Cu4Mn3FeIn8O20 [Pmm2] by r²SCAN+U => average volume per atom 12.7 Å^3/atom
Y2Bi [P4/nmm] by r²SCAN+rVV10 => average volume per atom 29.4 Å^3/atom
MgTiCu4In2 [P4/mmm] by OFR2 => average volume per atom 15.0 Å^3/atom
Na2SnZrSeS3 [Pm] by PBEsol => average volume per atom 22.1 Å^3/atom
Cu2GeSSe2 [Cmc21], -1.2% (010) biaxial strain by HSE06 => average volume per atom 20.4 Å^3/atom
Mg4SnZnO6 [P-3m1] by AM05 => average volume per atom 10.6 Å^3/atom
Ti2SnO6 [C2/m] by HSE06 => average volume per atom 11.6 Å^3/atom
Li4Ca(BO3)2 [Pnnm] by r2SCAN => average volume per atom 9.9 Å^3/atom
ZnTa2N4 [Fd-3m] by LDA => average volume per atom 11.4 Å^3/atom
rhombohedral FeF3 [R-3c] by r²SCAN+U => average volume per atom 12.8 Å^3/atom [experiment: volume = 12.98 Å³/atom (diffraction)]
Ti4Ru [I4/m] by SevenNet-0 (machine-learned potential) => average volume per atom 16.1 Å^3/atom
SrH2PbO2Br2 [Cm] by rMS-RPBEl => average volume per atom 21.2 Å^3/atom
ordered AgI0.25Br0.5Cl0.25 [I-42m] by r²SCAN+rVV10 => average volume per atom 29.8 Å^3/atom
TaIr2Co [Ama2] by PET-OMat-S (machine-learned potential) => average volume per atom 14.2 Å^3/atom
ordered Hf1.5Zr3Ti1.5FeSe2 [P31m], 3 GPa by r2SCAN => average volume per atom 17.9 Å^3/atom
MgPd2Cu2 [C2/m] by r2SCAN => average volume per atom 13.9 Å^3/atom
RbAlSiTe4 [I222] by r2SCAN => average volume per atom 39.1 Å^3/atom
AlSeBr [R3m] by r²SCAN+rVV10 => average volume per atom 27.2 Å^3/atom
ordered Sc0.6In0.2Ga0.2N [Imm2] by PBEsol => average volume per atom 11.1 Å^3/atom
TbSnO3Cl [C2/m] by r²SCANh => average volume per atom 16.2 Å^3/atom
ordered Ta0.75Nb0.25FeCoGa [P-43m], 4 GPa by PBEsol => average volume per atom 12.4 Å^3/atom
Kr [Im-3m] by SevenNet-0+D3(BJ) (machine-learned potential) => average volume per atom 50.6 Å^3/atom
rosiaite (PbSb2O6), uniaxially strained by +1.5% along [1-100] by r2SCAN => average volume per atom 14.6 Å^3/atom [experiment: unstrained PbSb2O6 (P-31m): volume = 14.54 Å³/atom (diffraction)]
defect pyrochlore PbTcO3 by r2SCAN => average volume per atom 13.9 Å^3/atom
ordered Mg0.25Zn0.75Se [P3m1] by MS1 => average volume per atom 23.9 Å^3/atom
Cs2KPaS4 [P2/m] by r²SCAN+rVV10 => average volume per atom 31.9 Å^3/atom
La2Ru2CPb2 [C2/m] by r2SCAN => average volume per atom 23.1 Å^3/atom
La5Sn2C2 [Pbam] by r2SCAN => average volume per atom 28.4 Å^3/atom
CrAu12Zn3 [P4/mmm] by r2SCAN => average volume per atom 16.8 Å^3/atom
Tm5Cd3 [P63/mcm] by r2SCAN => average volume per atom 26.6 Å^3/atom
LiCu4Cd10Ga5S20 [P2] by r2SCAN => average volume per atom 21.9 Å^3/atom
Ba2CuAu6Ge [R-3m] by r2SCAN => average volume per atom 24.1 Å^3/atom